r2SCAN, harmonic gives Be₂GaPN₄ [I-42m] a ratio of the lowest phonon gap's upper edge to its lower (1 if there is no gap) by r2SCAN of 1.09, a zero-point energy by r2SCAN of 110.6 meV per atom and a vibrational entropy at 298 K by r2SCAN of 70.4 J/(mol K).

r2SCAN, harmonic predicts that Cu₂ZnSiSe₂S₂ [C2] (element: Zn) has a ratio of the lowest phonon gap's upper edge to its lower (1 if there is no gap) by r2SCAN of 1.03, a zero-point energy by r2SCAN of 38.1 meV per atom, a vibrational entropy at 298 K by r2SCAN of 251.2 J/(mol K), a mean frequency of Zn's vibrations by r2SCAN of 139 cm⁻¹, a mean force constant of Zn by r2SCAN of 93 N/m and a root-mean-square displacement of Zn along one axis at 0 K by r2SCAN of 0.04876 Å.

r2SCAN, harmonic gives CaWO₄ [I4₁/a] a ratio of the lowest phonon gap's upper edge to its lower (1 if there is no gap) by r2SCAN of 1.18, a zero-point energy by r2SCAN of 69.8 meV per atom and a vibrational entropy at 298 K by r2SCAN of 126.0 J/(mol K). In the lab, it shows a standard entropy of 126.4 J/(mol K) (298.15 K, evaluated compilation).

r2SCAN+rVV10, harmonic gives Ca3Cu4Ge4 [Immm] a ratio of the lowest phonon gap's upper edge to its lower (1 if there is no gap) by r2SCAN of 1, a zero-point energy by r2SCAN of 28.9 meV per atom and a vibrational entropy at 298 K by r2SCAN of 383 J/(mol K).

harmonic phonons (r2SCAN, with PBEsol+U's Born charges) gives Ni₂TiO₄ [Fd-3m] a ratio of the lowest phonon gap's upper edge to its lower (1 if there is no gap) by r2SCAN of 1.26, a zero-point energy by r2SCAN of 67.8 meV per atom, a vibrational entropy at 298 K by r2SCAN of 121.8 J/(mol K) and a harmonic heat capacity at 298 K by r2SCAN of 133.7 J/(mol K).

r2SCAN+rVV10, harmonic gives CuHg2GaSe4 [I-4] a ratio of the lowest phonon gap's upper edge to its lower (1 if there is no gap) by r2SCAN of 1.08, a zero-point energy by r2SCAN of 24.0 meV per atom and a vibrational entropy at 298 K by r2SCAN of 344.8 J/(mol K).

r2SCAN+rVV10, harmonic predicts that Bi₂OSe₂ [P4/nmm] has a ratio of the lowest phonon gap's upper edge to its lower (1 if there is no gap) by r2SCAN of 1.07, a zero-point energy by r2SCAN of 27.1 meV per atom and a vibrational entropy at 298 K by r2SCAN of 203.5 J/(mol K).

r2SCAN, harmonic gives BiNbO₄ [C2/c] a ratio of the lowest phonon gap's upper edge to its lower (1 if there is no gap) by r2SCAN of 1.05, a zero-point energy by r2SCAN of 59.8 meV per atom and a vibrational entropy at 298 K by r2SCAN of 141.6 J/(mol K). Experimentally, BiNbO4 (phase not stated) has a standard entropy of 147.9 J/(mol K) (298.15 K, low-temperature heat capacity).

r2SCAN+rVV10, harmonic gives Hg₃BeS₄ [I-42m] a ratio of the lowest phonon gap's upper edge to its lower (1 if there is no gap) by r2SCAN of 1.77, a zero-point energy by r2SCAN of 38.3 meV per atom and a vibrational entropy at 298 K by r2SCAN of 294.4 J/(mol K).

r2SCAN, harmonic predicts that HfTa₃C₄ [R-3m] has a ratio of the lowest phonon gap's upper edge to its lower (1 if there is no gap) by r2SCAN of 2.48, a zero-point energy by r2SCAN of 68.8 meV per atom and a vibrational entropy at 298 K by r2SCAN of 167.2 J/(mol K).

r2SCAN, harmonic predicts that B20 PdAl has a ratio of the lowest phonon gap's upper edge to its lower (1 if there is no gap) by r2SCAN of 1.3, a zero-point energy by r2SCAN of 38.4 meV per atom and a vibrational entropy at 298 K by r2SCAN of 57.2 J/(mol K).

r2SCAN, harmonic predicts that LiBa₃Ti₅Ta₃O₂₁ [Cmc2₁] (element: Ti) has a ratio of the lowest phonon gap's upper edge to its lower (1 if there is no gap) by r2SCAN of 1.14, a zero-point energy by r2SCAN of 66.0 meV per atom, a vibrational entropy at 298 K by r2SCAN of 676 J/(mol K), a mean frequency of Ti's vibrations by r2SCAN of 313 cm⁻¹, a mean force constant of Ti by r2SCAN of 350 N/m and a root-mean-square displacement of Ti along one axis at 0 K by r2SCAN of 0.0398 Å.

r2SCAN, harmonic gives Pb₁₅MgTe₁₆ [Im-3m] a ratio of the lowest phonon gap's upper edge to its lower (1 if there is no gap) by r2SCAN of 1.13, a zero-point energy by r2SCAN of 12.3 meV per atom and a vibrational entropy at 298 K by r2SCAN of 1795 J/(mol K).

r2SCAN, harmonic predicts that Ag₃TaTe₄ [P-43m] has a ratio of the lowest phonon gap's upper edge to its lower (1 if there is no gap) by r2SCAN of 1.13, a zero-point energy by r2SCAN of 20.2 meV per atom and a vibrational entropy at 298 K by r2SCAN of 368.0 J/(mol K).

r2SCAN, harmonic predicts that MgSnO₂F₂ [Pmma] (element: Sn) has a ratio of the lowest phonon gap's upper edge to its lower (1 if there is no gap) by r2SCAN of 1, a zero-point energy by r2SCAN of 65.0 meV per atom, a vibrational entropy at 298 K by r2SCAN of 111.6 J/(mol K), a mean frequency of Sn's vibrations by r2SCAN of 219 cm⁻¹ and a mean force constant of Sn by r2SCAN of 450 N/m.

r2SCAN, harmonic gives PbThMo₁₀Re₂Se₆S₁₀ [P-1] (element: Th) a ratio of the lowest phonon gap's upper edge to its lower (1 if there is no gap) by r2SCAN of 1.17, a zero-point energy by r2SCAN of 41.6 meV per atom, a vibrational entropy at 298 K by r2SCAN of 840 J/(mol K), a mean frequency of Th's vibrations by r2SCAN of 65 cm⁻¹, a mean force constant of Th by r2SCAN of 78 N/m and a root-mean-square displacement of Th along one axis at 0 K by r2SCAN of 0.0399 Å.

r2SCAN, harmonic gives Ba6PtTi5O18 [P3m1] a ratio of the lowest phonon gap's upper edge to its lower (1 if there is no gap) by r2SCAN of 1.01, a zero-point energy by r2SCAN of 59.0 meV per atom and a vibrational entropy at 298 K by r2SCAN of 666 J/(mol K).

r2SCAN, harmonic predicts that Ni₂Ga₃ [P-3m1] (element: Ni) has a ratio of the lowest phonon gap's upper edge to its lower (1 if there is no gap) by r2SCAN of 1, a zero-point energy by r2SCAN of 32.8 meV per atom, a vibrational entropy at 298 K by r2SCAN of 157.0 J/(mol K), a mean frequency of Ni's vibrations by r2SCAN of 193 cm⁻¹, a mean force constant of Ni by r2SCAN of 139 N/m and a root-mean-square displacement of Ni along one axis at 0 K by r2SCAN of 0.0409 Å.

r2SCAN, harmonic predicts that Y₃Cu₅ [Cmcm] has a ratio of the lowest phonon gap's upper edge to its lower (1 if there is no gap) by r2SCAN of 1, a zero-point energy by r2SCAN of 24.4 meV per atom and a vibrational entropy at 298 K by r2SCAN of 312.0 J/(mol K).

r2SCAN, harmonic gives Pd₃Te₂ [Cmcm] a ratio of the lowest phonon gap's upper edge to its lower (1 if there is no gap) by r2SCAN of 1, a zero-point energy by r2SCAN of 19.2 meV per atom and a vibrational entropy at 298 K by r2SCAN of 223.5 J/(mol K).

r2SCAN, harmonic gives Zr₂TaSi₂ [P4/mbm] a ratio of the lowest phonon gap's upper edge to its lower (1 if there is no gap) by r2SCAN of 1.36, a zero-point energy by r2SCAN of 44.0 meV per atom and a vibrational entropy at 298 K by r2SCAN of 128.5 J/(mol K).

r2SCAN, harmonic gives Ti₅B₄C₃ [P-3m1] a ratio of the lowest phonon gap's upper edge to its lower (1 if there is no gap) by r2SCAN of 1, a zero-point energy by r2SCAN of 93.4 meV per atom and a vibrational entropy at 298 K by r2SCAN of 128 J/(mol K).

r2SCAN+rVV10, harmonic gives GeTeSe [I2₁2₁2₁] a ratio of the lowest phonon gap's upper edge to its lower (1 if there is no gap) by r2SCAN of 1.29, a zero-point energy by r2SCAN of 25.9 meV per atom and a vibrational entropy at 298 K by r2SCAN of 124.5 J/(mol K).

r2SCAN, harmonic gives Ba₃ZnAl₄ [P6₃mc] a ratio of the lowest phonon gap's upper edge to its lower (1 if there is no gap) by r2SCAN of 1.16, a zero-point energy by r2SCAN of 26.7 meV per atom and a vibrational entropy at 298 K by r2SCAN of 319.2 J/(mol K).